DFT results

compound, symmetry, method, result, experimental value
EuRh₂Si₂, "I4/mmm, no. 139", r²SCAN, largest spin moment within a sphere 6.70 μB, -
Gd₄CoI₅, "P1̄, no. 2", r2SCAN+rVV10, largest spin moment within a sphere 7.12 μB, -
TiCoIrPt, Pmmm, r²SCAN, largest spin moment within a sphere 1.74 μB, -
La₃Fe₂Ga₉, "Immm, no. 71", r²SCAN, largest spin moment within a sphere 2.68 μB, -
chromium ditelluride, "C2/m, no. 12", r2SCAN+rVV10, largest spin moment within a sphere 3.24 μB, -
Sc3ZnIn2, P4/mmm, r²SCAN, largest spin moment within a sphere 0.35 μB, -
Co₂Zn₂Ge, "P4/mbm, no. 127", r²SCAN, largest spin moment within a sphere 1.10 μB; best other order less best altermagnet -45 meV per magnetic atom, -
Ni2IrPd, Pmmm, r²SCAN, largest spin moment within a sphere 0.75 μB, -
MnInAlSe₄, "I4̄, no. 82", r2SCAN+rVV10, largest spin moment within a sphere 4.29 μB, -
MnSiF6, P21/c, r2SCAN+U, largest spin moment within a sphere 4.30 μB; mean spin splitting in the top 1 eV of filled states 0.002 eV; mean spin splitting in the bottom 1 eV of empty states 0.001 eV; best other order less best altermagnet 0.0 meV per magnetic atom, -
Y₄CoSn, "C2/c, no. 15", r²SCAN, largest spin moment within a sphere 1.15 μB, -
TlInNpBr6, P42nm, r2SCAN+U, largest spin moment within a sphere 3.01 μB; best other order less best altermagnet -0.5 meV per magnetic atom, -
Y₂FeSi₂, "Immm, no. 71", r²SCAN, largest spin moment within a sphere 2.46 μB, -
CeZn₃, "Cmcm, no. 63", r²SCAN, largest spin moment within a sphere 0.92 μB, -
Sc₄PdIn₃, "P4/mmm, no. 123", r²SCAN, largest spin moment within a sphere 0.36 μB, -
Rb₃Ce₂MgSe₆, "C2/m, no. 12", r2SCAN+rVV10, largest spin moment within a sphere 0.59 μB, -
TlMnInBr4, P21/m, r2SCAN+U+rVV10, largest spin moment within a sphere 4.38 μB, -
GdCu₄In, "F4̄3m, no. 216", r²SCAN, largest spin moment within a sphere 7.07 μB, "ordered moment = 6.9 μB (for Gd, 2 K, hot-neutron powder diffraction)"
double perovskite Ba₂NiMoO₆, -, r2SCAN+U, largest spin moment within a sphere 1.72 μB, "ordered moment = 2.04 μB (for Ni, neutron powder diffraction)"
Mn(BF₄)F, "C2/c, no. 15", r2SCAN+U, largest spin moment within a sphere 4.12 μB; mean spin splitting in the top 1 eV of filled states 0.024 eV; mean spin splitting in the bottom 1 eV of empty states 0.006 eV; best other order less best altermagnet 0.0 meV per magnetic atom, -
cesium nickel tribromide, "P6₃/mmc, no. 194", r2SCAN+U+rVV10, largest spin moment within a sphere 1.63 μB; best other order less best altermagnet -1.3 meV per magnetic atom, -
MnPd6Zn5, Cmmm, r²SCAN, largest spin moment within a sphere 4.13 μB, -
Ag3NiF7, C2/m, r2SCAN+U, largest spin moment within a sphere 1.68 μB, -
C₇H₄FeN₂O₆, "Pna2₁, no. 33", r2SCAN+rVV10, largest spin moment within a sphere 3.56 μB; mean spin splitting in the top 1 eV of filled states 0.002 eV; mean spin splitting in the bottom 1 eV of empty states 0.006 eV; best other order less best altermagnet 0.0 meV per magnetic atom, -
Ti3Co4As4, Pm, r²SCAN, largest spin moment within a sphere 1.07 μB, -
Sr(VO)₂(AsO₄)₂, "P2₁2₁2₁, no. 19", r2SCAN+U, largest spin moment within a sphere 0.76 μB; mean spin splitting in the top 1 eV of filled states 0.000 eV; mean spin splitting in the bottom 1 eV of empty states 0.00 eV; best other order less best altermagnet 0.4 meV per magnetic atom, -
MnTi₅(PO₄)₆, "P1, no. 1", r2SCAN+U, largest spin moment within a sphere 4.13 μB, -
Cs₂PaI₅Br, "I4mm, no. 107", r2SCAN+rVV10, largest spin moment within a sphere 0.98 μB, -